[r²SCAN] CrPdRh2 (No. 123): total magnetic moment per atom = 0.00 Bohr magnetons per atom
[PBEsol] CoGaNi2O6 (No. 146): total magnetic moment per atom = 0.20 Bohr magnetons per atom
[r²SCAN+rVV10] Cs3Ca2NpS6 (C2/m): total magnetic moment per atom = 0.17 Bohr magnetons per atom
[r²SCAN+rVV10] CaCo2O4 (P2/m): total magnetic moment per atom = 0.00 Bohr magnetons per atom
[WC] Al2FeMn (No. 123): total magnetic moment per atom = 0.60 Bohr magnetons per atom [expt.: Al2FeMn (alloy, Pm-3m): saturation moment per atom 0.4725 μB (5 K, vibrating sample magnetometry)]
[PBEsol] Mn2Rh3Sb (No. 164), under biaxial strain of +1.5% in the (0001) plane: total magnetic moment per atom = 1.57 Bohr magnetons per atom
[r²SCAN+rVV10] CuNiS4Y (No. 156) (remark: the magnetic order is undecided): total magnetic moment per atom = 0.00 Bohr magnetons per atom
[r²SCAN+D3(BJ)-ATM] Cu3GaHf2 (No. 166): total magnetic moment per atom = 0.34 Bohr magnetons per atom
[r²SCAN] FeRuV6 (No. 200): total magnetic moment per atom = 0.00 Bohr magnetons per atom
[r²SCAN+rVV10] H2PdRb6 (No. 12): total magnetic moment per atom = 0.00 Bohr magnetons per atom
[r²SCAN] Fe3Pt12Rh (No. 123): total magnetic moment per atom = 0.06 Bohr magnetons per atom
[r²SCAN] Cu3NiRh (No. 9): total magnetic moment per atom = 0.15 Bohr magnetons per atom
[r²SCAN+U+rVV10] Br6CrCuTl2 (No. 225): total magnetic moment per atom = 0.00 Bohr magnetons per atom
[HISS] BaRhPO6 (P312): total magnetic moment per atom = 0.22 Bohr magnetons per atom
[r²SCAN+rVV10] BiInSe5W (No. 12): total magnetic moment per atom = 0.00 Bohr magnetons per atom
[r²SCAN] Ba4Ag4Ge2Te9 (Pbam): total magnetic moment per atom = 0.00 Bohr magnetons per atom
[r²SCAN] Fe2Ge4Y3 (No. 12): total magnetic moment per atom = 0.00 Bohr magnetons per atom
[LDA] Co3Ru (No. 123), constrained to the FeCo3 lattice: total magnetic moment per atom = 1.10 Bohr magnetons per atom
[r²SCAN] Gd3O7Sb (No. 63): total magnetic moment per atom = 0.00 Bohr magnetons per atom
[r²SCAN+rVV10] RbPuH2Br8 (P-1): total magnetic moment per atom = 0.00 Bohr magnetons per atom
[r²SCAN] In2S3 (No. 70): total magnetic moment per atom = 0.00 Bohr magnetons per atom
[r²SCAN] Ba12Ga7O (R-3): total magnetic moment per atom = 0.05 Bohr magnetons per atom
[r²SCAN] Zr5C3 (P21/m): total magnetic moment per atom = 0.00 Bohr magnetons per atom
[r²SCAN] Co4FeNi12Pt (No. 2), uniaxial [100] strain of -2%: total magnetic moment per atom = 1.08 Bohr magnetons per atom
[HSE06] BaLaN3Nb2O3 (No. 1): total magnetic moment per atom = 0.00 Bohr magnetons per atom
[HSE06+D3] As2Cs4S2Zn3 (No. 66): total magnetic moment per atom = 0.00 Bohr magnetons per atom
[LDA] Hf3S4Se4V (No. 6), two-dimensional crystal, 2L: total magnetic moment per atom = 0.09 Bohr magnetons per atom
[r²SCAN] Cu2NiPt2 (No. 12): total magnetic moment per atom = 0.23 Bohr magnetons per atom
[r²SCAN+rVV10] CoGaS5Ta (No. 164) (remark: the magnetic order is undecided): total magnetic moment per atom = 0.07 Bohr magnetons per atom
[r²SCAN] S4TiW (No. 194): total magnetic moment per atom = 0.00 Bohr magnetons per atom
[PBEsol] B8MnRe (No. 10): total magnetic moment per atom = 0.06 Bohr magnetons per atom
[r²SCAN] Sr6BiO8 (Fm-3m): total magnetic moment per atom = 0.04 Bohr magnetons per atom